Simulation summary

According to r2SCAN, averaged at 300 K, tetragonal cadmium cyanamide (CdCN2) in I-4m2 has a ⟨mh*⟩ of 1.01 m_e.

According to DD-r2SCANH with spin-orbit coupling, tetragonal CuInGeSe4 in I-4 has a computed energy band gap of 1.50 eV. When CuInGeSe4 (tetragonal) is measured, the band gap is 1.26 eV.

At the HSE level, tetragonal CuGa5S4 in I-4 shows a computed smallest direct gap of 1.99 eV.

At the r2SCAN+U level, orthorhombic MnPd2F6 in Aea2 shows a maximum on-site magnetic moment of 4.18 μ_B, a magnetisation μ0M of 0.00 T and an energy change from FM to the most stable non-FM ordering of -91 meV per magnetic atom.

At the HSE06+D3 level, monoclinic Sn(NH2)2F2 in C2/m shows an atomic volume of 9.3 Å3/atom. Experiment gives it a volume of 9.46 Å³/atom (293 K, diffraction).

According to optB88-vdW, LaAlSi in P-6m2 has an average band velocity magnitude at EF of 4.090 10⁵ m/s.

At the MACE-MPA-0 (machine-learned potential) level, orthorhombic ZrNbC2 in Pmmn ((2+2) SL) shows an atomic volume of 12.2 Å3/atom.

According to r²SCAN, orthorhombic Ta3Fe2Si3 in Cmcm (remark: the magnetic order is undecided) has a net magnetization of 0.00 μB/atom.

According to r2SCAN+SOC, L12 Pt3Sn has an atomic volume of 16.3 Å3/atom. Measurements on Pt3Sn (Pm-3m) find a volume of 16.00 Å³/atom (diffraction).

According to r2SCAN+rVV10, VI2Br in C2/m has a formation energy of -0.85 eV per atom.

According to r²SCAN, Ca2ScP2I in P-3m1 has a net magnetization of 0.00 μB/atom.

According to PBE0, trigonal MgZn2O3 in P3m1 (+1.5% uniaxial strain parallel to [0001]) has a computed minimum vertical band gap of 3.654 eV. When MgZn2O3 (alloy, P63mc) is measured, the band gap is 3.99 eV (film, optical transmission).

According to HSE, monoclinic HgPtS2 in C2/m has a computed smallest direct gap of 2.41 eV, a mass density of 7.99 g/cm3 and a formation energy ΔEcp relative to the most competing phases of 33 meV per atom.

At the r2SCANh level, trigonal CeCrOsO6 in P312 shows a net magnetization of 0.00 μB/atom.

At the r2SCAN, for the best-conducting or the mean polarisation level, delta-Pd2Al3 (remark: above a zero of ε1 at 1.71 eV that is too damped to count) shows a first plasmon energy Ep (best-conducting or mean polarisation) of 16.89 eV.

According to r2SCAN+rVV10, orthorhombic CsRbSe in Pnma has a formation energy of -1.31 eV per atom.

According to GGA-PBE, hexagonal lithium iron arsenide (LiFeAs) in P-62m has a mass density of 5.22 g/cm3, a formation energy ΔEcp relative to the most competing phases of 123 meV per atom, a cohesive energy of 3.50 eV per atom and a density of states at the Fermi energy of 0.49 per eV per atom.

At the LDA level, tetragonal AuTa in P4/mmm (same cell size and shape as AuCu) shows a density of states within about 0.2 eV of the Fermi energy of 0.671 states/eV per atom and an average band velocity magnitude at EF of 6.278 10⁵ m/s.

According to r2SCAN+rVV10, tetragonal AgBSe2 in I-42d has a mass density of 6.09 g/cm3, a formation energy ΔEcp relative to the most competing phases of 45 meV per atom and a cohesive energy of 3.85 eV per atom.

At the r²SCAN level, orthorhombic Zr2ReTc3 in Cmcm shows an atomic volume of 17.1 Å3/atom.

At the DD-r2SCANH with spin-orbit coupling level, tetragonal InAlCl4 in I4_1/a shows a computed energy band gap of 6.50 eV.

At the GGA-PBEsol level, alpha-MoB2 in P6/mmm shows a bulk modulus of 321 GPa. In experiments on it, the bulk modulus is 317 GPa (powder, synchrotron XRD in a diamond anvil cell to 32.1 GPa).

At the PET-OMAD-S (machine-learned potential) level, cubic Mg8PbGe3 in Pm-3m shows a Hill-averaged shear modulus GH of 32.13 GPa, a VRH Young's modulus of 78.14 GPa, a highest Gamma-point phonon wavenumber of the calculated cell of 307.3 1/cm, a formation energy referenced to the Fm-3m phases of Mg2Pb and Mg2Ge of 16.46 meV per atom, a Poisson's ratio from the Hill-averaged bulk and shear moduli of 0.216 and a longitudinal sound speed in the polycrystalline material of 4.841 km s⁻¹.

At the r²SCAN level, RbFeO2 in P41212 shows a mass density of 4.20 g/cm3, a formation energy ΔEcp relative to the most competing phases of -118 meV per atom and a cohesive energy of 4.56 eV per atom.